Simulation summary

Compound	Symmetry	Functional	Largest-magnitude imaginary frequency in the r2SCAN phonon spectrum (shown as negative, 0 if none) [cm⁻¹]	Highest r2SCAN phonon frequency [cm⁻¹]	Average phonon frequency ⟨ω⟩ calculated with r2SCAN [cm⁻¹]	Edge wavenumber ratio ν_high/ν_low for the first gap in the r2SCAN lattice vibration spectrum (1 in the absence of a gap)	r2SCAN zero-point vibrational energy [meV per atom]	vib. entropy (298 K, r2SCAN) [J/(mol K)]	measured
beta-MnO2	P42/mnm	harmonic phonons (r2SCAN, with PBEsol+U's Born charges)	0	804	441	1.08	82.0	39.6	standard entropy = 53.1 J/(mol K) (298.15 K, evaluated compilation)
Sc2VON2	P-3m1	harmonic phonons (r2SCAN, with PBEsol+U's Born charges)	0	666	384	1	71.4	91.8	-